First-principles data

| Crystal | Space group | System | Theory | Remark | Result | measured |
|---|---|---|---|---|---|---|
| BaMn$_2$Se$_3$ | Cmcm, No. 63 | - | r2SCAN+rVV10 | - | ΔH$_f$ -1.4 eV/atom | - |
| YP$_5$ | P2$_1$/m, No. 11 | - | DFT-r2SCAN | - | B$_0$ 70 GPa | - |
| Rb$_2$FeRuO$_6$ | R3m, No. 160 | - | DFT-r2SCAN | - | magnetic moment 0.2 μ_B/atom | - |
| BaHfN$_2$ | P4/nmm, No. 129 | N vacancy, site 2c at 0.25 0.25 0.68, in the growth that favours it most | r2SCAN with HSE06 band edges | further charges may be stable | defect formation energy E^f for a mid-gap Fermi level 0.17 eV | - |
| C10H14Cl4N4Zn | C2/c | - | r2SCAN+rVV10 | - | electric field gradient V$_{zz}$ at Zn 1.74 ×10²¹ V/m²; (V$_{xx}$ − V$_{yy}$)/V$_{zz}$ at the Zn site 0.77; absolute value of the nuclear quadrupole coupling constant of zinc 5.13 MHz; position of the highest-frequency peak in the zinc NQR spectrum 1.41 MHz | - |
| Mg$_2$BiS | R$\bar{3}$m, No. 166 | - | DFT-r2SCAN | - | electronic DOS at the Fermi energy 0.22 per eV per atom | - |
| FeB-type MnB | Pnma, No. 62 | - | vdW-DF2 | - | ΔH$_f$ -0.3 eV/atom | formation enthalpy = -0.39 eV/atom (298 K) |
| Ag$_2$ZnGa$_2$Te$_5$ | C2, No. 5 | temperature: 300 | Boltzmann equation in PET-MAD, on a structure that the potential relaxed and DFT didn't | - | coherence fraction κ$_C$/κ$_L$ at 300 K (MLIP, BTE) 3.50 %; relative contribution of four-phonon processes to the scattering of heat-carrying modes at 300 K, from the Boltzmann transport equation with a machine-learned potential 18.5 %; mean free path above which phonons carry half of the heat at 300 K (Boltzmann transport, machine-learned potential) 100.7 nm; BTE-calculated a-axis lattice thermal conductivity κ$_L$ at T = 300 K using a machine learning potential (MLP) 2.36 W/m·K; MLIP-based phonon thermal conductivity in the b direction at 300 K from Boltzmann transport theory 2.13 W/m·K; c-axis lattice thermal conductivity at 300 K from the Boltzmann transport equation with a machine-learned potential 2.62 W/m·K | - |
| La$_9$Bi$_7$O$_{16}$Se$_8$ | Amm2, No. 38 | - | DFT-HSE06 | - | ΔH$_f$ -2.2 eV/atom | - |
| ordered CdSe$_{0.2}$Te$_{0.8}$ | I$\bar{4}$, No. 82 | - | DFT-PBEsol | - | direction-averaged hole mass m$_h$ (harmonic mean) 0.135 m0; Hill shear modulus 14.20 GPa; Young's modulus (Voigt–Reuss–Hill average) 38.41 GPa; elastic stiffness constant C$_{11}$ 59.03 GPa; elastic stiffness constant C$_{12}$ 33.61 GPa | - |
| ordered Hf$_{0.75}$Zr$_{0.25}$S$_2$ | R$\bar{3}$m, No. 166 | S-site F, site 18h at 0.17 0.83 0.09, in the growth that favours it most | r2SCAN+rVV10 with HSE06 band edges | - | defect formation energy E^f for a mid-gap Fermi level 0.26 eV | - |
| orthorhombic bismuth zinc oxyborate | No. 32 | - | DFT-r2SCAN | - | Kurtz–Perry effective second-harmonic generation coefficient d$_{KP}$ 0.99 pm/V; max. d$_{SHG}$ (all polarizations parallel) 1.72 pm/V; Miller δ 0.028 pm/V | - |
| MoGe$_2$ | Fddd, No. 70 | - | CHGNet 0.3.0 (machine-learned potential) | - | average volume per atom 15 A^3/atom | MoGe2 (Pnma): volume = 15.65 Å³/atom (diffraction) |
| Sn2SiGeO8 | C2 | neutral Ge-on-Sn antisite, 24-atom cell, from the pure elements | DFT-PBEsol | - | defect formation enthalpy ΔH$_f$ -0.9 eV | - |
| Ni$_2$PtAg$_3$Bi$_6$ | R$\bar{3}$, No. 148 | -0.5% biaxial strain in the (0001) plane | DFT-HSE06 | - | mean density of states in a window of roughly ±0.4 eV centred on E$_F$ 0.302 states/eV per atom; strain-induced change in total energy 0.355 meV/atom; average in-plane stress (σ$_{xx}$ + σ$_{yy}$)/2 (tensile > 0) -0.579 GPa | - |
| LaRuGe$_2$ | R$\bar{3}$m, No. 166 | on the lattice of LaNiGe2 | DFT-PBEsol | - | mean density of states in a window of roughly ±0.2 eV centred on E$_F$ 0.579 states/eV per atom; mean magnitude of the group velocity on the Fermi surface 4.276 10⁵ m/s; directionally averaged resistivity–mean free path product 13.94 10⁻¹⁶ Ω m²; basal-plane ρλ 10.51 10⁻¹⁶ Ω m²; ρ × λ parallel to the c axis 40.23 10⁻¹⁶ Ω m² | - |
| alpha-quartz GeO$_2$ | P3$_1$21, No. 152 | pair made of Ge-site Si and O-site N | DFT-HSE06 | - | E$_{bind}$ (energy released on pairing) for E$_F$ = E$_v$ + E$_g$/2 -0.29 eV; E$_{bind}$ (energy released on pairing) for n-type limit, E$_F$ = E$_c$ -0.41 eV; E$_{bind}$ (energy released on pairing) for neutral pair from neutral constituents -0.29 eV | - |
| Ca$_2$CoPtN$_2$ | Pmmm, No. 47 | - | OFR2 | - | average volume per atom 15 A^3/atom | - |
| C8H20N6S2 | Cc | - | DFT-HSE06 | - | calculated smallest direct band-gap energy E$_g$,dir 4.72 eV; calculated band gap with SOC 4.70 eV | - |
| CaAg$_8$Te$_6$ | R$\bar{3}$, No. 148 | - | r2SCAN+rVV10 | - | Ag 4d contribution to N(E$_F$) in states per eV per Ag atom 0.15; Ca 3d contribution to N(E$_F$) in states per eV per Ca atom 0.15; Te 5s contribution to N(E$_F$) in states per eV per Te atom 0.008; Te 5p contribution to N(E$_F$) in states per eV per Te atom 0.95 | - |
| L12 TiAl$_3$ | Pm$\bar{3}$m, No. 221 | - | r2SCAN+SOC | - | mean density of states in a window of roughly ±0.4 eV centred on E$_F$ 0.502 states/eV per atom | - |
| Ag2CoV2Se6 | C2/m | - | DFT-r2SCAN | - | electronic DOS at the Fermi energy 0.040 per eV per atom | - |
| stannite-type Cu$_2$ZnSiTe$_4$ | - | -2.4% biaxial strain in the (100) plane | DFT-r2SCAN | - | lowest optical phonon frequency at Γ (imaginary shown as negative) 53.36 cm-1 | - |
| Mn$_{23}$FeO$_{32}$ | P$\bar{1}$, No. 2 | - | DFT-HSE06 | - | max. abs. magnetic moment per Mn atom (within atomic spheres) 4.06 μB; max. abs. magnetic moment per Fe atom (within atomic spheres) 3.98 μB; max. abs. magnetic moment per O atom (within atomic spheres) 0.13 μB | - |